Calculated properties

Formula, Space group, System, Functional, Remark, Result, lab value
Pd3B(110) (Pnma)/NaBr(100) (Fm-3m), -, -, r2SCAN+rVV10, -, shortest interfacial contact distance 2.59 Å; interfacial dipole shift 1.36 eV, -
cubic double perovskite strontium aluminum niobate, -, "F replacing O (FO), under the most favorable growth conditions for the defect", r2SCAN with HSE06 band edges, further charges may be stable, formation energy ΔE_f with the Fermi level at the center of the bandgap -0.42 eV, -
ordered Zr2Si0.5Ge0.5, #125, "m/n superlattice, m = 1, n = 1", LDA, doubtful: it includes the strain energy of another functional's geometry, formation energy per atom -0.81 eV per atom, -
CeMgInCl6 (cerium magnesium indium chloride), #163, -, r2SCAN+U, -, magnetic polarization J 0.041 T, -
Nd3InS6 (neodymium indium sulfide), #58, -, r2SCAN shifted to the HSE06 gap, -, refractive index extrapolated to infinite wavelength 2.66; high-frequency dielectric constant 7.07; optical constant n at 589 nm 2.90; zero-frequency electronic birefringence Δn(0) 0.060; Δn(589 nm) 0.126; absorption threshold for vertical transitions at α = 1 μm⁻¹ 2.30 eV, -
AgAuGa4In2La2, #5, (001) plane strained biaxially by -0.8%, r²SCAN, -, a-axis lattice constant 6.185 Å; lattice parameter b 11.25 Å; c 6.313 Å; density 8.248 g/cc; mean NN distance 2.712 Å; shortest Au–neighbor distance in the first coordination shell 2.481 Å, -
CdI2-type titanium(II) chloride, #164, -, r2SCAN+U+rVV10, -, Ti RMS displacement per axis at 0 K 0.051 Å; Cl RMS displacement per axis at 0 K 0.056 Å, -
Sr7Mn4O12 (strontium manganese oxide), #14, "(010) slab, O termination above O, SrMn and O", r2SCAN+U, -, outward displacement of the outermost O atoms relative to the slab centre -0.06 Å, -
CsAlCr2O8 (cesium aluminum chromium oxide), #12, -, r²SCAN, -, "b-axis hole mass m_h,b 1.3 m₀; hole eff. mass (4° from a) 6.0 m₀", -
TlLiCd3O4 (thallium lithium cadmium oxide), #8, -, TASK, -, calculated energy band gap 2.22 eV, -
A15 GeV3 (210) surface, #223, -, r²SCAN, -, surface energy γ 2.29 J m⁻², -
Ni-Pt-Al compound Ni2PtAl3, #65, -, PBEsol, without LO-TO splitting, highest phonon wavenumber at q = 0 (without LO–TO splitting) 360 cm-1, -
BH2Li, #8, -, r2SCAN shifted to the HSE06 gap, -, absorption threshold for vertical transitions at α = 1 μm⁻¹ 5.17 eV; calculated absorption onset relative to the band gap 1.74 eV; absorption threshold for vertical transitions at α = 10 μm⁻¹ 5.68 eV; direct absorption coefficient at 589 nm 0.00 per μm; ideal PCE at 0.5 μm absorber thickness (direct transitions only) 0.0 %, -
Hf-Ta-Rh compound Hf3TaRh2, #123, -, r²SCAN, -, calculated energy band gap 0.00 eV, -
Na2Be2SbAs, P-6m2, 1 + 1 superlattice, LDA, doubtful, static dielectric constant ε_0 14.2, -
Hf2Ga3, Cmcm, -0.75% uniaxial strain along [010], PET-OMat-S (machine-learned potential), -, cell volume per atom 17.9 Å³/atom, unstrained Hf2Ga3 (Fdd2): volume 17.53 Å³/atom (diffraction)
C10H2CuF12O4, P-1, at 1 GPa, r2SCAN+D3(BJ)-ATM, -, max. atomic spin moment m_s 0.661 Bohr magnetons, -
BaLaCuSe3 (barium lanthanum copper selenide), #62, -, r2SCAN+rVV10, -, electron band mass 0.63 m₀, -
PrFeGe3 (praseodymium iron germanide), #107, -, PBEsol, -, formation energy per atom -0.57 eV per atom, -
ZnHfO3, R-3c, -, "HSE06, on the structure from r2SCAN", -, high-frequency dielectric constant (HSE06) 4.09, -
La-Pd-Al-Sn compound La2Pd4AlSn3, #115, -, r²SCAN, -, imaginary dielectric function ε_2 (interband only) at 0.5 eV 65; imaginary dielectric function ε_2 (interband only) at 0.75 eV 35; imaginary dielectric function ε_2 (interband only) at 1 eV 20; imaginary dielectric function ε_2 (interband only) at 1.25 eV 17; imaginary dielectric function ε_2 (interband only) at 1.5 eV 14; imaginary dielectric function ε_2 (interband only) at 2 eV 14, -
ScNi9Ge2 (scandium nickel germanide), #123, -, r²SCAN, -, unscreened plasma energy of the conduction electrons 2.67 eV; lowest bare plasma energy over all polarisations 2.47 eV; lowest plasmon excitation energy 16.87 eV; quasi-static Q_LSPR (−ε_1/ε_2) at 633 nm 0.43; absorptance averaged over the solar spectrum in the opaque limit 37 %; luminous transmittance of a 10 nm thick film 21 %, -
NbOsSb, F-43m, -, r²SCAN, -, "lowest Γ-point phonon frequency excluding acoustic modes (imaginary reported as negative) 190.7 cm-1; directionally averaged lattice thermal conductivity κ_L at 300 K 26.00 W m-1 K-1; mean phonon thermal conductivity κ_ph at 300 K, excluding phonon-isotope scattering 26.44 W m-1 K-1", -
Bi4Al3GaO12, P-1, -, SevenNet-0 (machine-learned potential), -, formation energy per atom -1.96 eV per atom, -
Cu-Zr-In compound Cu2ZrIn, #225, "In 3d core electrons, reference: indium, in space group 139", r²SCAN, -, BE relative to E_F 443.95 eV; core-level ΔE_b 0.05 eV; initial-state term of the binding energy shift ΔE_B -0.05 eV; BE shift due to core-hole screening 0.10 eV, -
Er-Zn compound ErZn12, #139, "(110) slab, a half layer of Zn termination above 2 Zn and 2 Zn", r²SCAN, -, E_vac − E_F 4.43 eV, -
Be5Hg3S7Se, #156, (10-10) plane strained biaxially by +1.6%, PET-MAD-S 1.6+D3(BJ) (machine-learned potential), -, cell volume per atom 18.6 Å³/atom, -
Ge2K2O7Zr, #15, n-type carriers, r2SCAN with spin–orbit coupling, -, maximum power factor per unit relaxation time (PF/τ) at 300 K 5.0 ×10¹⁰ W/(m K² s); maximum power factor per unit relaxation time (PF/τ) at 600 K 11 ×10¹⁰ W/(m K² s); maximum power factor per unit relaxation time (PF/τ) at 900 K 18 ×10¹⁰ W/(m K² s), -
LaNiSb2 (lanthanum nickel antimonide), #139, -, r²SCAN, -, plasma frequency 3.67 eV; RMS Fermi velocity 4.40 ×10⁵ m/s; ρ_0λ product 18.5 ×10⁻¹⁶ Ω m²; minimum plasma frequency 1.83 eV; highest plasma frequency ω_p in any direction 4.31 eV; product of bulk resistivity and mean free path (ρ_0λ) along the optimal axis 13.8 ×10⁻¹⁶ Ω m², -
L12 CrPt3, -, -, LDA, -, D(E) averaged from about 0.4 eV below to about 0.4 eV above E_F 1.120 states/eV per atom; spin polarisation in the vicinity of the Fermi level 61.94 %; max. atomic spin moment m_s 2.548 Bohr magnetons, "ordered moment 2.88 μB (for Cr, polarized neutron diffraction)"
Ba2Sc2S5, Ima2, on the lattice of Ba2Lu2S5, B3LYP, -, calculated lowest direct bandgap 2.970 eV, -
ordered Ba0.5Sr0.5AgSF, #99, -, r²SCAN, -, energy separation between the two highest valence bands 0.00 eV, -